Formula  Space group  Case  measured  Functional  Remark  Result
Pd-Pt-Ga compound Pd3PtGa4  No. 146  -  -  DFT (r2SCAN)  -  incompressibility 157 GPa
barium yttrium oxide  No. 227  -  -  PET-OMAD-S (machine-learned potential)  without LO-TO splitting  highest Γ-point phonon frequency 548 cm^-1
olivine-type Mg2GeSe4  -  -  band gap 2.02 eV (orthorhombic, single crystal)  AM05  -  computed lowest direct bandgap 1.62 eV
CoGeS  P21/c  -  -  r2SCAN+SOC  The undoped crystal's own electrons and holes change the coefficient by 10 μV/K or more up to 10¹⁸ per cm³ at 300 K, up to 10²⁰ at 600 K and up to 10²⁰ at 900 K, and the second set's often at heavier doping and lower temperature too. Those values hang on the gap, and on giving electrons and holes the same relaxation time. r2SCAN usually makes a gap too narrow. HSE06 gives these bands a gap of 0.39 eV  300 K thermoelectric power (TEP) without doping 244 μV/K; 600 K thermoelectric power (TEP) without doping 148 μV/K; 900 K thermoelectric power (TEP) without doping 99 μV/K
Sb2SeS2 (0001)  No. 166  outermost layer S, subsurface Sb, from the bulk band edges  -  r2SCAN+rVV10  -  surface ionization potential 5.77 eV
silver magnesium fluoride Ag2MgF4  No. 65  -  -  DFT (r2SCAN)  -  C44 10.9 GPa; C55 8.0 GPa; C66 24.8 GPa
C10H20CaN2O8S2  No. 2  -  -  hybrid DFT (HSE06)  -  computed lowest direct bandgap 6.74 eV; computed band-gap energy (incl. SOC) 6.74 eV
Ba2Mg3Ag  R-3m  -  -  DFT (r2SCAN)  -  DOS at E_F 0.93 per eV per atom
PtTe2Cl6  P-1  -  -  HSE06 with spin-orbit coupling  -  computed bandgap 2.40 eV
potassium cerium titanium oxide KCeTiO4  No. 129  -  -  r2SCAN+U  -  saturation magnetic polarisation J_s 0.12 T
Sr-La-Ir compound SrLa3Ir  No. 74  -  -  DFT (r2SCAN)  -  CIE L* 78; CIELAB a* (+ red, − green) -3; CIELAB yellow-blue coordinate b* 6; chroma C* 7
hexagonal holmium hydroxide  -  -  density 6.02 g/cm³  DFT (r2SCAN)  4f levels left out  E_above_hull 0.0 meV per atom; calculated density 6.09 g cm⁻³
monoclinic lithium manganese sulfate  -  at 300 K  -  r2SCAN+U  -  frequency at 50% cumulative lattice thermal conductivity for 100 nm grains 63 cm^-1; frequency at 90% cumulative lattice thermal conductivity for 100 nm grains 168 cm^-1
D024 Pt3Ti (0001)  -  11.2 Å film  Pt3Ti (Pm-3m): work function 5.02 eV (single crystal, (111) face, ultraviolet photoelectron spectroscopy)  HSEsol  -  vacuum work function 5.45 eV
Co13Ni10B6  Fm-3m  double counting: fixed, bands: pbesol, kelvin: 600  -  PBEsol+DMFT at 600 K with a fixed double counting, paramagnetic  -  band gap of the paramagnetic state from DMFT 0.0 eV; mass enhancement m*/m from DFT+DMFT 1.93; γ per formula unit (DMFT) 175.8 mJ/(mol K²); largest dynamically screened local magnetic moment along a single axis in the paramagnetic phase (DMFT) 0.66 μB; max. local √⟨m_z²⟩ (DMFT) 1.60 μB
Rh-Pd compound Rh2Pd  No. 164  -  -  DFT (r2SCAN)  -  Rh-4d N(E_F) per eV per Rh atom 1.73; Pd-4d N(E_F) per eV per Pd atom 1.22
LiNbO3-type ZnTiO3  R3c  -  -  DFT (PBEsol)  -  incompressibility 192 GPa
cobalt nickel germanide Co6NiGe4  No. 156  -  -  DFT (PBEsol)  -  min. optical phonon freq. at Γ (imag. as negative) 73.52 cm^-1
SnRhNiLaSb  No. 129  -  -  DFT (r2SCAN)  -  size of the Ni NMR quadrupolar coupling C_Q 3.76 MHz; maximum nickel nuclear quadrupole resonance (NQR) frequency 1.88 MHz; electric field gradient V_zz at Rh -3.62 ×10²¹ V/m²; η_Q(Rh) 0.00; electric field gradient V_zz at Sn -3.33 ×10²¹ V/m²; η_Q(Sn) 0.00
In4GeSb2Te (101)  No. 121  outermost layer half a plane of Te, subsurface In  -  r2SCAN+rVV10  -  computed surface bandgap E_g 0.14 eV
cobalt aluminum germanide Co4AlGe3  No. 146  -  -  DFT (r2SCAN)  -  electric field gradient V_zz at Al -1.84 ×10²¹ V/m²; η_Q(Al) 0.00; size of the Al NMR quadrupolar coupling C_Q 6.53 MHz; maximum aluminum nuclear quadrupole resonance (NQR) frequency 1.96 MHz; electric field gradient V_zz at Ge -7.53 ×10²¹ V/m²; η_Q(Ge) 0.26
aluminum nitride  No. 225  CB electrons  -  r2SCAN+SOC  -  thermoelectric power at 600 K and a carrier density of 1e+18 cm⁻³ -570 μV/K; thermoelectric power at 600 K and a carrier density of 1e+19 cm⁻³ -373 μV/K; thermoelectric power at 600 K and a carrier density of 1e+20 cm⁻³ -188 μV/K; thermoelectric power at 600 K and a carrier density of 1e+21 cm⁻³ -68 μV/K
C6H16Br4Cu2N2  P21/c  -  -  r2SCAN+rVV10  -  N phonon band center 797 cm^-1; H phonon band center 1706 cm^-1; Cu phonon band center 86 cm^-1; C phonon band center 829 cm^-1; Br phonon band center 97 cm^-1
V4TiC5  R-3m  -2% biaxial strain in the (0001) plane  -  DFT (r2SCAN)  -  a 2.896 angstrom; c lattice constant 36.60 angstrom; calculated density 5.841 g cm⁻³; mean nearest-neighbour distance 2.060 angstrom; shortest C–X distance (X in the first shell) 2.043 angstrom; first-shell C bond distance (max.) 2.113 angstrom